DFT results

| Formula | Space group | Case | measured | Functional | Remark | Result |
|---|---|---|---|---|---|---|
| osarsite (OsAsS) | P21/c | - | - | r²SCAN | - | electron DOS mass mde 1.4 m0; effective density of states in the conduction band at 300 K 4.4e+19 per cm³; energy separation to the next conduction band 0.02 eV; effective hole mass 1.2 m0; density of states effective mass of holes 4.3 m0; hole effective density of states (Nv) at 300 K 2.2e+20 per cm³ |
| K2CuNbS4 | Fddd | - | - | r²SCAN+rVV10 | - | lattice contribution to the thermal conductivity at 300 K, maximized over direction (Boltzmann equation, r2SCAN functional) 1.61 W/m·K |
| ScZrCS | P-6m2 | - | - | r²SCAN | - | formation energy from the elements -1.53 eV/atom |
| Ag2TaSbO6 | Fm-3m | - | - | r²SCAN | - | convex hull distance ΔE_hull 52 meV per atom; cohesive energy of the solid 4.97 eV/atom; density 8.35 g/cm^3; SOC-corrected formation energy -1.631 eV/atom |
| ordered CaSe0.5S0.5 | P4/mmm | - | - | r²SCAN | - | centroid of the Ca-projected phonon DOS 179 cm-1; centroid of the Se-projected phonon DOS 139 cm-1; centroid of the S-projected phonon DOS 197 cm-1 |
| wurtzite GaAs | P63mc | - | GaAs (F-43m): volume = 22.59 Å³/atom (diffraction) | r²SCAN+rVV10 | - | cell volume per atom 22.5 Å^3/atom |
| CaMg2N2 | P-3m1 | V_N center | - | HSE06 | - | ε(+3/+2) − Ev 0.02 eV; Ec − ε(+3/+2) 3.24 eV; ε(+2/+1) − Ev 0.77 eV; Ec − ε(+2/+1) 2.48 eV; ε(+1/0) − Ev 3.24 eV; Ec − ε(+1/0) 0.01 eV |
| CaMgP2Se6 | R3 | free holes | - | HSE06 with spin–orbit coupling | - | (S²σ/τ)_max at T = 300 K 12 ×10¹⁰ W/(m K² s); (S²σ/τ)_max at T = 600 K 17 ×10¹⁰ W/(m K² s); (S²σ/τ)_max at T = 900 K 22 ×10¹⁰ W/(m K² s) |
| Ca3Ag2Sn3 | Cmcm | Mössbauer signal from 119Sn nuclei | - | r²SCAN | - | site-averaged isomer shift δIS (CaSnO3 or SnO2 reference) 1.93 mm/s |
| DyNi4Si | Cmmm | - | - | r²SCAN | - | average Bader volume of Dy 14.9 Å3; average Bader volume of Ni 12.8 Å3; average Bader volume of Si 13.1 Å3 |
| NbWTe4 | P-3m1 | V_Te[0] center (site 4 of 4), 48-atom cell, from the pure elements | - | mBEEF | doubtful: it includes the strain energy of another functional's geometry | defect formation enthalpy ΔHf 1.39 eV |
| ZrTaPt4 | C2/m | - | - | r²SCAN | - | elastic stiffness C44 121 GPa; elastic stiffness C55 86.8 GPa; elastic stiffness C66 94.6 GPa; elastic stiffness C15 16.6 GPa; elastic stiffness C25 -19.5 GPa; elastic stiffness C35 13.9 GPa |
| Ba3Al on top of amorphous alumina | - | - | - | r²SCAN | a learned potential made the glass; this method failed a lab check: effective work function on HfO₂ | Φm,eff 3.258 eV |
| HoBeSi | P63/mmc | - | - | r²SCAN | 4f moments left out | total magnetic moment per atom 0.00 μB per atom |
| MnIn4 | Im-3m | (310) surface | - | r²SCAN | - | surface formation energy 0.78 J/m2 |
| FeIrNiGa | F-43m | - | - | PBEsol | - | cell volume per atom 12.6 Å^3/atom |
| beta-Na2MnP2O7 | - | - | - | r²SCAN+U | - | electron DOS mass mde 0.44 m0; effective density of states in the conduction band at 300 K 7.3e+18 per cm³; energy distance to the next-lowest conduction band with the same spin orientation 1.15 eV; separation between the spin-up and spin-down conduction band minima 0.01 eV; density of states effective mass of holes 11 m0; hole effective density of states (Nv) at 300 K 9.4e+20 per cm³ |
| ordered In0.5Al0.5P | I-42d | P_In center | - | HSE06 | - | ε(+2/+1) − Ev 1.02 eV; Ec − ε(+2/+1) 1.34 eV; ε(+1/0) − Ev 1.33 eV; Ec − ε(+1/0) 1.03 eV; ε(0/-1) − Ev 2.00 eV; Ec − ε(0/-1) 0.35 eV |
| Y2InSi2 | Pbam | - | - | r²SCAN | - | worst-axis ρ0λ 35.9 ×10⁻¹⁶ Ω m² |
| ThCr2Si2-type LaNi2As2 | - | (102) surface, no spin | - | r²SCAN | - | surface formation energy 0.84 J/m2 |
| Ni7Ga16CrS32 | C2/m | - | - | r²SCAN+rVV10 | - | density 3.96 g/cm^3; decomposition energy (negative if stable) 10 meV per atom; cohesive energy of the solid 4.06 eV/atom |
| CdI2-type ZrSe2 | - | - | - | r²SCAN+rVV10 | - | bulk elastic modulus 34 GPa |
| Tl2PtCl6 | Fm-3m | (111) surface, 11.2 Å film | - | PET-OMat-S (machine-learned potential) | - | surface formation energy 0.04 J/m2 |
| HfCr2N | Amm2 | - | - | PBEsol+DMFT | - | largest long-lived d-shell local moment in the paramagnetic state 2.340 μ_B; largest unscreened (instantaneous) d-shell local moment 2.998 μ_B |
| Cr2RuN | R3m | - | - | r²SCAN | - | density of electronic states at εF 0.62 per eV per atom |
| LaAlBi2 | P6/mmm | - | - | r²SCAN+rVV10 | - | free-carrier plasma energy without interband screening 3.03 eV; lowest principal unscreened plasma frequency 2.04 eV; position of the lowest plasmon resonance 13.39 eV; plasmonic quality factor −ε1/ε2 at 633 nm 0.07; absorptance averaged over the solar spectrum in the opaque limit 42 %; visible light transmittance of a 10 nm film 27 % |
| Zn2Ti2O5 | Cmc21 | - | - | r²SCAN+U | - | formation energy from the elements -2.54 eV/atom |
| Sr2Rh4CuSn3 | P-4m2 | - | - | r²SCAN | - | density of electronic states at εF 0.42 per eV per atom |
| SrO2 | I4/mmm | - | formation enthalpy = -154 kcal/mol (298 K) | r²SCAN+rVV10 | - | formation energy from the elements -2.16 eV/atom |
| Nb7Ru | I4/mmm | - | - | r²SCAN | - | critical temperature for superconductivity with Coulomb parameter μ* = 0.10 2.3 K; critical temperature for superconductivity with Coulomb parameter μ* = 0.16 0.67 K |
| Ba2ScAlS5 | Cmc21 | - | - | r²SCAN+rVV10 | - | calculated electronic band gap Eg in the nonpolar reference state 1.18 eV |
| NiBr2 | R-3m | at 300 K | - | r²SCAN+U+rVV10 | - | heat-carrier mean free path (median) 21 nm; median vg of heat-carrying phonons 2.2 km/s; median phonon lifetime (heat-carrying modes) 8.9 ps |